Simulation summary

formula, symmetry, system, functional, remark, result, experiment
ZrNbGa (100), P4/nmm, thickness t = 3.8 Å, PBEsol+DMFT, -, Sommerfeld parameter γ 10.698 mJ/(mol K²), -
rock-salt LaP, Fm-3m, -, DFT (PBEsol), -, direction-averaged CLTE at 300 K 9.002 ×10⁻⁶ K⁻¹; heat-capacity-weighted average of the mode Grüneisen parameters at 300 K 1.442; Cp at 300 K 47.54 J/(mol K); entropy at 298.15 K 66.26 J/(mol K), "heat capacity 44.36 J/(mol K) (single crystal, 300 K, relaxation calorimetry)"
GaAl2P2As, Imm2, -, PET-OMAD-S (machine-learned potential), -, lowest zone-center optical phonon frequency (negative if imaginary) 87.32 cm⁻¹; direction-averaged CLTE at 300 K 3.051 ×10⁻⁶ K⁻¹; heat-capacity-weighted average of the mode Grüneisen parameters at 300 K 0.411; Cp at 300 K 129.84 J/(mol K); entropy at 298.15 K 155.46 J/(mol K), -
ErTiGe, P4/nmm, -, "r²SCAN, harmonic", -, "ω_upper/ω_lower of the lowest phonon gap (r2SCAN, 1 if none) 1.16; r2SCAN ZPE 29.5 meV atom⁻¹; harmonic vibrational entropy at 298 K from r2SCAN 102.9 J/(mol K)", -
NbMoPd4, Pmmm, -, DFT (r2SCAN), -, energy above hull (E_hull) 68 meV atom⁻¹; E_coh 5.00 eV atom⁻¹; electronic density of states at the Fermi level N(EF) 0.63 per eV per atom; γ_bare 8.88 mJ/(mol K²); mass density 11.21 g/cm3, -
CaScSb, I4/mmm, -, DFT (PBEsol), -, lowest zone-center optical phonon frequency (negative if imaginary) 82.13 cm⁻¹; direction-averaged CLTE at 300 K 12.14 ×10⁻⁶ K⁻¹; heat-capacity-weighted average of the mode Grüneisen parameters at 300 K 1.244; Cp at 300 K 74.85 J/(mol K); entropy at 298.15 K 111.36 J/(mol K), -
TiW2Al6, C222, P = 9 GPa, PBEsol+DMFT, -, Sommerfeld parameter γ 19.404 mJ/(mol K²), -
"non-crystalline Al–Hf–Zr–Y–O–N (26.5 at.% Al, 6.3 at.% Hf, 6.3 at.% Zr, 2.9 at.% Y, 34.7 at.% O and 23.2 at.% N)", -, -, r²SCAN+rVV10, a learned potential made the glass, phonon contribution to the entropy at 300 K 1.90 k_B per atom; ZPE 82.2 meV atom⁻¹, -
Ti4In, Immm, -, DFT (r2SCAN), -, energy above hull (E_hull) 46 meV atom⁻¹; E_coh 4.34 eV atom⁻¹; electronic density of states at the Fermi level N(EF) 0.66 per eV per atom; γ_bare 7.85 mJ/(mol K²); mass density 5.57 g/cm3, -
CaAl2SiO6, Cc, -, DFT (r2SCAN), -, molar heat capacity at constant volume at 50 K 10 J/(mol K); molar heat capacity at constant volume at 100 K 48 J/(mol K); molar heat capacity at constant volume at 200 K 120 J/(mol K); molar heat capacity at constant volume at 298 K 164 J/(mol K); molar heat capacity at constant volume at 600 K 219 J/(mol K); molar heat capacity at constant volume at 1000 K 237 J/(mol K), "CaAl2SiO6 (Ca-Al pyroxene, C2/c): heat capacity 165.7 J/(mol K) (298 K)"
TiMn3, Cm, -, DFT (r2SCAN), -, E_coh 3.67 eV atom⁻¹; electronic density of states at the Fermi level N(EF) 0.60 per eV per atom; γ_bare 5.64 mJ/(mol K²); mass density 6.25 g/cm3, -
SrMgBi2, P4/nmm, -, r²SCAN+rVV10, -, energy above hull (E_hull) 11 meV atom⁻¹; E_coh 2.95 eV atom⁻¹; electronic density of states at the Fermi level N(EF) 0.23 per eV per atom; γ_bare 2.16 mJ/(mol K²); mass density 6.96 g/cm3; formation enthalpy with spin-orbit coupling -0.717 eV atom⁻¹, -
Mo5Ge3, I4/mcm, -, "r²SCAN, harmonic", -, "ω_upper/ω_lower of the lowest phonon gap (r2SCAN, 1 if none) 1; r2SCAN ZPE 34.3 meV atom⁻¹; harmonic vibrational entropy at 298 K from r2SCAN 242.4 J/(mol K)", -
Mg2HgZnS4, I-42m, -, harmonic phonons in HSE06 (as a correction to r²SCAN's), -, "vibrational entropy at 298 K (HSE06) 244.0 J/(mol K); isochoric phonon heat capacity at 298 K (harmonic, HSE06 hybrid functional) 179.2 J/(mol K); upper-to-lower edge frequency ratio of the lowest phonon band gap (HSE06, 1 if no gap) 1.03; highest Γ-point phonon frequency without LO-TO splitting (HSE06) 345 cm⁻¹; minimum phonon frequency ω_min from the HSE06 hybrid functional (negative if imaginary, otherwise 0) 0 cm⁻¹; lowest ω_opt(Γ) from HSE06 (< 0 if imaginary) 54 cm⁻¹", -
BaTb2MgO5, Pnma, -, "r²SCAN, quasi-harmonic to first order, at constant pressure, with the electrons' part, if any", -, heat capacity at constant pressure at 300 K (r2SCAN) 188.1 J/(mol K), -
Pd2TeSeI4, Pm, -, PBEsol+DMFT, -, Sommerfeld parameter γ 2.248 mJ/(mol K²), -
AgZn3, Pnma, -, "r²SCAN, quasi-harmonic to first order, at constant pressure, with the electrons' part, if any", -, heat capacity at constant pressure at 300 K (r2SCAN) 102.8 J/(mol K), -
TaNbV2Al2, Imm2, -, PBEsol+DMFT, -, Sommerfeld parameter γ 15.726 mJ/(mol K²), -
NdPdScSe3, P2_1/m, -, DFT (r2SCAN), -, energy above hull (E_hull) 31 meV atom⁻¹; electronic density of states at the Fermi level N(EF) 0.08 per eV per atom; γ_bare 1.08 mJ/(mol K²); mass density 6.65 g/cm3, -
HfTi2NiPd3As4, Pm, -, DFT (r2SCAN), -, energy above hull (E_hull) 41 meV atom⁻¹; E_coh 4.77 eV atom⁻¹; electronic density of states at the Fermi level N(EF) 0.21 per eV per atom; γ_bare 5.4 mJ/(mol K²); mass density 8.64 g/cm3; formation enthalpy with spin-orbit coupling -0.754 eV atom⁻¹, -
Y2HfO5, Pnma, -, DFT (r2SCAN), -, molar heat capacity at constant volume at 50 K 23.2 J/(mol K); molar heat capacity at constant volume at 100 K 68.0 J/(mol K); molar heat capacity at constant volume at 200 K 128.0 J/(mol K); molar heat capacity at constant volume at 298 K 157.6 J/(mol K); molar heat capacity at constant volume at 600 K 186.4 J/(mol K); molar heat capacity at constant volume at 1000 K 194.4 J/(mol K), -
Li4PbSnO6, C2, -, DFT (r2SCAN), -, S_vib(50 K) 18 J/(mol K); S_vib(100 K) 62 J/(mol K); S_vib(200 K) 163 J/(mol K); S_vib(298 K) 251 J/(mol K); S_vib(600 K) 436 J/(mol K); S_vib(1000 K) 583 J/(mol K), -
Ba12CuAu5, C2/m, -, r²SCAN+rVV10, -, energy above hull (E_hull) 34 meV atom⁻¹; E_coh 3.18 eV atom⁻¹; electronic density of states at the Fermi level N(EF) 0.90 per eV per atom; γ_bare 38.3 mJ/(mol K²); mass density 5.19 g/cm3; formation enthalpy with spin-orbit coupling -0.403 eV atom⁻¹, -
Sc4TiAl3, P4/mmm, -, DFT (r2SCAN), -, energy above hull (E_hull) 9 meV atom⁻¹; E_coh 4.33 eV atom⁻¹; electronic density of states at the Fermi level N(EF) 0.46 per eV per atom; γ_bare 8.64 mJ/(mol K²); mass density 3.23 g/cm3, -